DFT results

## Nb₄Mo intermetallic (space group I4/m, no. 87)
r2SCAN meta-GGA results
DOS within ~0.2 eV of EF: 1.120 states/eV per atom

## MnCo2Ge (space group Fm-3m), -3% biaxial strain in the (001) plane
r2SCAN meta-GGA results
total magnetic moment per atom: 1.3 Bohr magnetons per atom
measured: unstrained MnCo2Ge (L21, Fm-3m): saturation moment per atom 1.28 μB (spontaneous magnetisation at 4.2 or 5 K)

## perovskite lutetium chromite
r2SCAN+U results
effective mass of holes in the a direction: 4.0 m_0
hole effective mass along [010]: 4.2 m_0
c-axis hole effective mass: 4.4 m_0

## Al2.5B1.5C3 (space group R-3m), random alloy
r2SCAN meta-GGA results
remark: The cell didn't keep the structure that is given, since its atoms moved up to 1.0 Å from their sites, so its values are those of a distorted form
cell volume per atom: 10 Å3/atom

## Pb₂MnI₆ (lead manganese iodide) (space group P3̄1m, no. 162)
r2SCAN+U+rVV10 results
shortest interlayer contact: 4.17 Å

## La₂SiN₃ (space group Cmce, no. 64)
r2SCAN meta-GGA results
imaginary dielectric function ε2 (interband only) at 0.5 eV: 15
imaginary dielectric function ε2 (interband only) at 0.75 eV: 20
imaginary dielectric function ε2 (interband only) at 1 eV: 4.1
imaginary dielectric function ε2 (interband only) at 1.25 eV: 4.7
imaginary dielectric function ε2 (interband only) at 1.5 eV: 3.1
imaginary dielectric function ε2 (interband only) at 2 eV: 1.5

## AgAlGeO4 (space group I-4), I-4 order with 33% unlike pairs
DFT-LDA results
remark: doubtful: it includes the strain energy of another functional's geometry
formation energy from the elements: -2.0 eV atom⁻¹

## SrMnGa₂Ge (strontium manganese gallium germanide) (space group P4/mmm, no. 123)
r2SCAN meta-GGA results
Curie–Weiss θ: -853 K

## FeCu3Zn4 (space group P4/mmm)
r2SCAN meta-GGA results
formation energy from the elements: -0.1 eV atom⁻¹

## MgIrGe₂ (magnesium iridium germanide) (space group Cmcm, no. 63)
r2SCAN meta-GGA results
Re(ε) at 633 nm: 5.4
imaginary part of the dielectric constant at a wavelength of 633 nm: 19

## RuPdCuGe (ruthenium palladium copper germanide) (space group F4̄3m, no. 216), 99Ru Mössbauer spectrum
r2SCAN meta-GGA results
Ru Mössbauer isomer shift with respect to ruthenium metal: -0.67 mm/s
quadrupolar coupling constant at the Ru nucleus: 0.00 mm/s

## Na₇Cd intermetallic (space group Fm3̄m, no. 225)
r2SCAN meta-GGA results
formation energy from the elements: 0.0 eV atom⁻¹

## Nb₄Mn₂In₅ intermetallic (space group P2/m, no. 10)
r2SCAN meta-GGA results
log-log slope of magnetic moment versus volume: 4.50
bulk modulus: 107 GPa

## Ba₂MgSbO₆ (space group Fm3̄m, no. 225)
r2SCAN meta-GGA results
cell volume per atom: 14 Å3/atom

## thallium carbonate (space group C2/m, no. 12), (001) facet, 6.4 Å film
r2SCAN meta-GGA results
average nearest-neighbor distance: 1.747 Å
slab thickness between the outermost nuclei: 4.012 Å
shortest nearest-neighbor distance: 1.260 Å

## TiPtCoCu (space group Pmmm)
mBEEF results
remark: doubtful: it includes the strain energy of another functional's geometry
formation energy from the elements: -0.5 eV atom⁻¹

## BaAuSn2 (space group C2/c)
r2SCAN meta-GGA results
Re(ε) at 633 nm: 2.0
imaginary part of the dielectric constant at a wavelength of 633 nm: 21

## half-Heusler LuNiSb
r2SCAN meta-GGA results
phonon frequency ω of the mode with the highest Raman intensity: 189 cm^-1
percent of the area under the Raman spectrum due to the strongest band: 88
scattering efficiency of the most intense Raman band: 11000 ×10⁻⁹ per cm per sr
combined scattering efficiency of all Raman-active modes: 12000 ×10⁻⁹ per cm per sr
directionally averaged high-frequency permittivity: 16.76

## Ba₃Bi₂MgO₉ (barium bismuth magnesium oxide) (space group P3̄m1, no. 164), n-type carriers
HSE06+SOC results
thermopower at 600 K for a doping level of 1e+18 cm⁻³: -357 μV/K
thermopower at 600 K for a doping level of 1e+19 cm⁻³: -174 μV/K
thermopower at 600 K for a doping level of 1e+20 cm⁻³: -56 μV/K

## Mg₂HfO₄ (magnesium hafnium oxide) (space group C2/m, no. 12), (110) facet, 12.6 Å film
DFT-LDA results
valence band maximum below the vacuum level: 5.9 eV

## Sr₂Pd₄Zn₅ intermetallic (space group Fmmm, no. 69)
r2SCAN meta-GGA results
remark: metallic, and in good metals electrons carry most of the heat
Pugh's ductility index (B/G): 2.39
longitudinal speed of sound: 4.09 km s⁻¹
shear-wave speed cs: 2.12 km s⁻¹
Debye-averaged speed of sound: 2.37 km s⁻¹
T_Debye: 262 K
minimum lattice thermal conductivity κ_min: 0.64 W/m-K

## Ba₂CaTe₂ (barium calcium telluride) (space group P4/mbm, no. 127)
HSE06 hybrid DFT results
calculated band gap in the presence of spin-orbit coupling: 0.00 eV

## aluminum phosphide (space group P4₂/mnm, no. 136), +3% uniaxial strain along [001]
r2SCAN meta-GGA results
lowest optical phonon frequency at Γ (imaginary shown as negative): 57.06 cm^-1
average κL at 300 K: 55.66 W/m-K
lattice thermal conductivity κ⊥ (normal to c) at 300 K: 45.83 W/m-K
κph ∥ c at 300 K: 75.30 W/m-K
direction-averaged lattice contribution to the thermal conductivity at 300 K with every element isotopically pure: 55.66 W/m-K
measured: unstrained AlP (F-43m): thermal conductivity 0.9 W/(cm K), or 90 W/(m K) (300 K); unstrained AlP (zincblende, F-43m): thermal conductivity 90 W/(m K) (298 K)

## BaCuAs (space group I41md)
r2SCAN meta-GGA results
r2SCAN Eg w/o SOC: 0.25 eV

## ordered Al₀.₂₅Ga₀.₇₅P (space group P3m1, no. 156), +1.8% shear strain between [0001] and [1-100]
HSE06 hybrid DFT results
lowest optical phonon frequency at Γ (imaginary shown as negative): 67.34 cm^-1

## Sc₂Ti₃Zn₂ intermetallic (space group R3m, no. 160)
r2SCAN meta-GGA results
dNN(Ti–Zn): 2.57 Å
nearest-neighbour Ti–Ti distance: 2.67 Å
dNN(Sc–Zn): 2.77 Å

## cerium formate (space group R3m, no. 160)
r2SCAN+U results
average phonon frequency of the Ce atoms: 134 cm^-1
average phonon frequency of the H atoms: 1655 cm^-1
average phonon frequency of the C atoms: 908 cm^-1
average phonon frequency of the O atoms: 472 cm^-1

## molybdenum(III) oxide (space group R3̄c, no. 167)
r2SCAN meta-GGA results
DOS within ~0.4 eV of EF: 0.160 states/eV per atom

## Ba₂NiPd intermetallic (space group R3m, no. 160)
r2SCAN+rVV10 results
worst-axis ρ0λ: 43.7 ×10⁻¹⁶ Ω m²
transport spin polarization: -6 %

## Ga2SnGeS6 (space group Fdd2)
AM05 results
a-axis length: 7.221 Å
b-axis lattice constant: 45.090 Å
lattice parameter c: 11.978 Å
measured: a = 7.229, b = 45.366, c = 11.607 Å (298 K, diffraction, on the paper's own axes)

## TiCoRuZn intermetallic (space group P4mm, no. 99)
r2SCAN meta-GGA results
average volume of titanium atoms by Bader partitioning: 9.2 Å^3
average volume of cobalt atoms by Bader partitioning: 14.1 Å^3
average volume of ruthenium atoms by Bader partitioning: 17.8 Å^3
average volume of zinc atoms by Bader partitioning: 11.8 Å^3

## In₂GeSTe₂ (space group P3m1, no. 156), (112̄0) facet, 6.2 Å film
DFT (PBEsol) results
valence band maximum below the vacuum level: 4.3 eV